- YTaN2O (Pnma): SevenNet-l3i5 (machine-learned potential) volume 13 Å³ per atom
- N4 W2 Zr1 (P-31m, trigonal): r²SCAN+rVV10 volume 11 Å³ per atom
- Ca2 Cu1 O3 (Immm, orthorhombic), [001] axis strained uniaxially by +0.5%: DFT-PBEsol volume 12 Å³ per atom [experimental value: unstrained Ca2 Cu1 O3 (Immm): volume = 12.56 Å³/atom (diffraction)]
- CsInSb4 (Pnma): r²SCAN+rVV10 volume 38 Å³ per atom
- Mo3 Nb1 Si2 V2 (C2, monoclinic): PET-MAD-S 1.6 (machine-learned potential) volume 14 Å³ per atom
- ordered Sr3.5Ca0.5NiS6 (R32, rhombohedral): DFT-PBEsol volume 22 Å³ per atom
- Rb3KS2 (P-4m2): DFT-PBEsol volume 37 Å³ per atom
- Ag1 B1 F5 (C2/c, monoclinic): DFT (r2SCAN) volume 13 Å³ per atom [experimental value: Ag1 B1 F5 (P4/n): volume = 12.86 Å³/atom (diffraction)]
- NiCo2S4 (Fd-3m): r²SCAN+rVV10 volume 14 Å³ per atom
- Cu4 Y1 Zn2 (I4/mmm, tetragonal): PET-OMat-S (machine-learned potential) volume 15 Å³ per atom
- Hf1 Ni1 Si1 (I4/mmm, tetragonal): MACE-MPA-0 (machine-learned potential) volume 15 Å³ per atom
- CoNi2Pd (R3m): DFT (r2SCAN) volume 12 Å³ per atom
- InAlBi2 (I-42d): r²SCAN+rVV10 volume 35 Å³ per atom
- Mn2Co4GaAl (P4/mmm): DFT (r2SCAN) volume 11 Å³ per atom
- Ba5 Ir4 Ni4 O24 Rb3 (P-6m2, hexagonal): DFT (r2SCAN) volume 14 Å³ per atom
- In2Al2PAs3 (P-4m2): DFT-PBEsol volume 25 Å³ per atom